* orthorhombic RbBBr3 (Pnnm): r²SCAN r2SCAN gap without SOC 4.52 eV
* orthorhombic NiPtGa (Pnma): r²SCAN imaginary dielectric function ε2 (interband only) at 0.5 eV 52, imaginary dielectric function ε2 (interband only) at 0.75 eV 37, imaginary dielectric function ε2 (interband only) at 1 eV 39, imaginary dielectric function ε2 (interband only) at 1.25 eV 39, imaginary dielectric function ε2 (interband only) at 1.5 eV 30, imaginary dielectric function ε2 (interband only) at 2 eV 21
* tetragonal ScCrPt6 (P4/mmm): r²SCAN average net Bader charge per Sc atom 1.71 e, average net Bader charge per Cr atom 1.17 e, average net Bader charge per Pt atom -0.48 e
* NiGeTeO6 (P-31c): r2SCAN+U shifted to the HSE06 gap refractive index n (λ → ∞) 1.94, ε∞ 3.77, refractive index at 589 nm 1.97, long-wavelength refractive-index anisotropy 0.071, birefringence (λ = 589 nm) 0.071, Abbe's number 41
* tetragonal ScAu2 (I4/mmm): r²SCAN imaginary dielectric function ε2 (interband only) at 3 eV 9.6, imaginary dielectric function ε2 (interband only) at 5 eV 11
* Al4NAs2Sb (I-4): SevenNet-l3i5+D3(BJ) (machine-learned potential) (remark: without LO-TO splitting) maximum zone-center phonon frequency (no LO-TO splitting) 584 cm-1
* Fe5Sb(PO4)6 (P1): r2SCAN+U shifted to the HSE06 gap refractive index n (λ → ∞) 1.78, ε∞ 3.16, refractive index at 589 nm 1.83, long-wavelength refractive-index anisotropy 0.026, birefringence (λ = 589 nm) 0.028, energy at which direct absorption first reaches 1 per micrometre 2.85 eV
* CaYbNi4Ge2 (P-6m2): r²SCAN calculated band-gap energy (incl. SOC) 0.00 eV
* tetragonal Fe3Se4 (triiron tetraselenide) (I4_1): r²SCAN calculated band-gap energy 0.37 eV [experiment: Fe3Se4 (C2/m): band gap = 0 eV (metallic, no gap)]
* tetragonal Cr5As4 (I4/m): r²SCAN net magnetic moment μ 0.00 μ_B/atom
* trigonal Na3LuBr6 (P-31c): r2SCAN+rVV10 effective mass of electrons 3.60 m_e
* monoclinic Cu2MgSiSeS3 (Cm), Cu vacancy (V_Cu): r2SCAN with HSE06 band edges (-/0) thermodynamic transition level above the valence band edge 0.17 eV, (-/0) thermodynamic transition level below the conduction band edge 2.52 eV
* hexagonal LaCuAgZn3 (P-6m2): r²SCAN ρλ product along the least favorable axis 12.7 ×10⁻¹⁶ Ω m²
* Ta2TeO8 (C2/m): r²SCAN per-atom electron population of the occupied Ta(5d) states 2.4, VBM-referenced center of mass of the occupied Ta 5d partial DOS -3.32 eV, per-atom electron population of the occupied Te(5s) states 0.6, VBM-referenced center of mass of the occupied Te 5s partial DOS -9.60 eV, per-atom electron population of the occupied Te(5p) states 1.1, VBM-referenced center of mass of the occupied Te 5p partial DOS -5.88 eV
* monoclinic Fe2Se3S (Pm): r²SCAN rms displacement u_rms of Fe along [100] at T = 298 K 0.054 Å, rms displacement of Fe along the b axis at 298 K 0.057 Å, u_rms,∥c(Fe, 298 K) 0.054 Å, rms displacement u_rms of Se along [100] at T = 298 K 0.058 Å, rms displacement of Se along the b axis at 298 K 0.059 Å, u_rms,∥c(Se, 298 K) 0.056 Å
* rhombohedral RbHS (rubidium bisulfide) (R3m): HSE density 2.390 g/cm^3, average distance from each atom to its closest neighbor 1.910 Å, lattice parameter a 5.227 Å, c-axis lattice parameter 10.44 Å, avg. NN distance at the Rb site (3 neighbors) 3.051 Å